Simulation summary

Crystal, Symmetry, Functional, R2SCAN gap without the coupling [eV], measured
Cs2NaAs7, P21/c, r²SCAN, 1.76, -
Bi2CdHfO6, R3, r²SCAN, 3.41, -
ZnAs2, P43212, r²SCAN, 1.33, "ZnAs2 (monoclinic, P21/c): band gap 1.05 eV (exciton optical spectroscopy)"
Cu2GaAlS4, I-4, r²SCAN, 1.71, -
K3NaH4, Cmmm, r²SCAN, 3.49, -
Sr2CdP2, Cmc21, r²SCAN, 1.35, -
CsCdInBr6, P312, r²SCAN, 3.35, -
C3H8ClNO2, P212121, r²SCAN, 5.30, -